First-principles data

ordered Mg0.25Zn0.75Te (I-42m, tetragonal) was studied in DFT-HSE06, where its V/N equals 30.2 Å3/atom. Within DFT-HSE06, TiTaNbAl5 (P4/mmm) is found to have a V/N of 16.1 Å3/atom. Within DFT-r2SCAN, defect stannite HgIn2Te4 is found to have a V/N of 36.0 Å3/atom. Experimentally, HgIn2Te4 (I-4) has a volume of 33.81 Å³/atom (diffraction). Ca4ClF7 (Pm, monoclinic) was studied in DFT-PBEsol, where its V/N equals 15.2 Å3/atom. A random alloy of Sn0.381Ge0.619O2 (P42/mnm) was studied in DFT-r2SCAN, where its V/N equals 10.3 Å3/atom. Cu2NiO4Si (P2/m, monoclinic) (-0.8% uniaxial strain along [001]) was studied in DFT-HSE06, where its V/N equals 10.0 Å3/atom. Ba2O6SnTa (P4/mmm, tetragonal) was studied in DFT-r2SCAN, where its V/N equals 14.5 Å3/atom. Within HSE06+D3(BJ), Br2IZr (Ama2, orthorhombic) is found to have a V/N of 31.6 Å3/atom. MgAu8Sn2 (Immm) was studied in DFT-r2SCAN, where its V/N equals 19.3 Å3/atom. germanium (Ge) (Pbam, orthorhombic) was studied in PET-OMAD-S (machine-learned potential), where its V/N equals 23.8 Å3/atom. Measurements on Ge (Fd-3m) find a volume of 22.64 Å³/atom (298 K, diffraction). CoSbSr (P63/mmc, hexagonal) was studied in DFT-r2SCAN (remark: doubtful: the run may have ended in a false, metastable or unconverged electronic or spin state), where its V/N equals 25.1 Å3/atom. Ge13P3Si16 (P1, triclinic) was studied in DFT-r2SCAN, where its V/N equals 20.8 Å3/atom. Within DFT-r2SCAN, Sc2Ge2O7 (P21/c) is found to have a V/N of 12.3 Å3/atom. Within DFT-r2SCAN, FeIn2RuSc2 (Amm2, orthorhombic) (+1.2% uniaxial strain along [100]) is found to have a V/N of 17.8 Å3/atom. Within r2SCAN+U+rVV10, Cr2O6W (Pbcn, orthorhombic) is found to have a V/N of 10.3 Å3/atom. In the lab, Cr2O6W (P42/mnm) shows a volume of 10.28 Å³/atom (diffraction). SrLa3Al8 (P3m1) was studied in DFT-r2SCAN, where its V/N equals 22.7 Å3/atom. Within HSE06+D3(BJ), STe2 (Fmmm, orthorhombic) is found to have a V/N of 27.8 Å3/atom. Within PBE0, AlB2-type TaB2 (P6/mmm) is found to have a V/N of 9.1 Å3/atom. In experiments on TaB2 (P6/mmm), the volume is 8.98 Å³/atom (diffraction). Co3Mn (R-3m, rhombohedral) was studied in DFT-r2SCAN, where its V/N equals 11.7 Å3/atom. Within DFT-r2SCAN, AgNi3SbSn2 (Cm, monoclinic) (at 8 GPa) is found to have a V/N of 16.2 Å3/atom. Within DFT-r2SCAN, PdAu2Ge4 (P2/m) is found to have a V/N of 19.8 Å3/atom. GaB2 (P6/mmm) was studied in DFT-PBEsol, where its V/N equals 9.3 Å3/atom. Within DFT-r2SCAN, CaCuGe3 (P2/m, monoclinic) is found to have a V/N of 19.2 Å3/atom. Within DFT-r2SCAN, FeP4 (C2/c) is found to have a V/N of 14.5 Å3/atom. When FeP4 (C2221) is measured, the volume is 14.13 Å³/atom (diffraction).